HSE06 + spin-orbit coupling gives electrons in SrYO4B [Pnma] a highest power factor over relaxation time (300 K) of 3.1 ×10¹⁰ W/(m K² s), a highest power factor over relaxation time (600 K) of 8.9 ×10¹⁰ W/(m K² s) and a highest power factor over relaxation time (900 K) of 17 ×10¹⁰ W/(m K² s).
DFT (r2SCAN) predicts that MgTiSiO5 [Cc] has a hydrostatic bulk modulus of 110 GPa.
MACE-MPA-0 (machine-learned potential) gives TaHfCo4Si4 [Cmmm] an energy of formation of -0.63 eV/atom.
rev-vdW-DF2 gives AtIBr2 [Cmc2_1] (at 4 GPa) a calculated band gap of 0.22 eV.
DFT (r2SCAN) predicts that Be2Ta3N4 [P63/mmc] has a bulk modulus of 304 GPa.
vdW-DF3-opt2 gives La4CoAg2 [C2/m] (at 4 GPa) a density of states within about 0.2 eV of the Fermi level of 0.916 states/eV per atom.
hybrid DFT (HSE06) predicts that Al4Cu4Se7S [Imm2] has a calculated band gap of 2.00 eV.
r²SCAN + spin-orbit coupling gives WO3 (tungstia) [P2_12_12_1] a valence spin splitting of 1 meV, a conduction spin splitting of 130 meV and a conduction spin splitting coefficient α of 0.47 eV Å.
DFT (r2SCAN) gives RbP2IO8 [C2/m] a field gradient Vzz (Rb) of -4.18 ×10²¹ V/m², a field gradient's asymmetry (Rb) of 0.22, a quadrupole coupling size (Rb) of 13.5 MHz, a highest NQR line (Rb) of 6.80 MHz, a field gradient Vzz (P) of -5.47 ×10²¹ V/m² and a field gradient's asymmetry (P) of 0.11.
DFT (r2SCAN) predicts that TlPr3 [Pm-3m] has a volume of 31.8 Å³/atom. Experimentally, it has a volume of 29.88 Å³/atom (diffraction).
DFT (r2SCAN) predicts that Pt9Y2Sr [R-3m] has a permittivity at 633 nm (ε1) of -7.2 and a permittivity at 633 nm (ε2) of 25.
DFT (PBEsol) predicts that 2H-caesium nickel fluoride (FM) has a volume of 17.2 Å³/atom. When CsNiF3 (P63/mmc) is measured, the volume is 17.60 Å³/atom (diffraction).
r²SCAN+rVV10 gives Bi2InBa2 [Cmc2_1] a plasma frequency of 1.84 eV, a rms Fermi velocity of 3.81 ×10⁵ m/s, a resistivity times mean free path of 58.9 ×10⁻¹⁶ Ω m², a lowest plasma frequency of 1.17 eV, a highest plasma frequency of 2.21 eV and a resistivity times mean free path along best axis of 43.8 ×10⁻¹⁶ Ω m².
r²SCAN with HSE06 band edges predicts that a missing Ga atom (VGa) in monoclinic monocalcium gallate (4e site, x = 0.3, y = 0.1, z = 0.89, in the growth limit that most favours the defect) (remark: further charges may be stable) has a formation energy with Fermi level at valence band top (charge -3) of 12.41 eV.
HISS gives NiNbB4 [Cmmm] (at the lattice parameters of ZrNiB4) a density of states within about 0.4 eV of the Fermi level of 0.244 states/eV per atom.
r²SCAN+D3(BJ) predicts that a neutral Zn vacancy in SrIrZnO5 [C2/c] (32-atom cell) has a density of states within about 0.4 eV of the Fermi level of 0.289 states/eV per atom, a spin polarisation near the Fermi level of 61.44 %, a net spin moment of the cell of 9.982 μB and a largest spin moment on one atom of 1.002 μB.
DFT (r2SCAN) predicts that CuIrRhTi [Pmmm] has a field gradient Vzz (Ti) of 1.53 ×10²¹ V/m², a field gradient's asymmetry (Ti) of 0.91, a quadrupole coupling size (Ti) of 9.11 MHz, a highest NQR line (Ti) of 1.78 MHz, a field gradient Vzz (Rh) of -6.62 ×10²¹ V/m² and a field gradient's asymmetry (Rh) of 0.44.
r²SCAN with independent particles and HSE06's gap gives Li2C2O4 (dilithium oxalate) [P2_1/c] (gap: HSE06, wavelength: 589, thickness: 500) a spread of the onset of absorption between polarisations of 0.19 eV, an absorption coefficient at 589 nm of 0.00 per μm, a limiting solar efficiency of a film 500 nm thick of 0.0 %, an electronic permittivity by independent particles of 2.69 and a Abbe number of 48.0.
DFT (r2SCAN) gives Sn3ZnIr4Sr2 [P-4m2] a states at the Fermi level of 0.37 per eV per atom.
DFT (r2SCAN) gives Sc2MnZn3 [P63/mmc] a resistivity times mean free path along worst axis of 20.8 ×10⁻¹⁶ Ω m² and a spin polarisation of current of 20 %.
r²SCAN + spin-orbit coupling gives holes in NbO2 (niobium(IV) oxide) [P2_1/c] (remark: The undoped crystal's own electrons and holes change the coefficient by 10 μV/K or more up to 10¹⁹ per cm³ at 600 K and up to 10²⁰ at 900 K, and the second set's often at heavier doping and lower temperature too. Those values, of which some even have their sign reversed, hang on the gap, and on giving electrons and holes the same relaxation time. r2SCAN usually makes a gap too narrow. HSE06 gives these bands a gap of 1.16 eV) a Seebeck coefficient at 300 K (doping 1e+18 per cm³) of 622 μV/K, a Seebeck coefficient at 300 K (doping 1e+19 per cm³) of 429 μV/K, a Seebeck coefficient at 300 K (doping 1e+20 per cm³) of 238 μV/K and a Seebeck coefficient at 300 K (doping 1e+21 per cm³) of 93 μV/K.
DFT (r2SCAN) predicts that CoGe2 (cobalt digermanide) [C2/m] has a field gradient Vzz (Co) of 1.40 ×10²¹ V/m², a field gradient's asymmetry (Co) of 0.60, a quadrupole coupling size (Co) of 14.2 MHz and a highest NQR line (Co) of 2.93 MHz.
r²SCAN+rVV10 gives a (10-17)-oriented surface of Sn2KRbO3 [R-3m] a surface energy of 0.54 J/m2.
DFT (r2SCAN) predicts that Rh6CoCr5 [Immm] has a states at the Fermi level per eV per atom of its element (Cr 3d) of 0.77, a states at the Fermi level per eV per atom of its element (Co 3d) of 1.07 and a states at the Fermi level per eV per atom of its element (Rh 4d) of 0.64.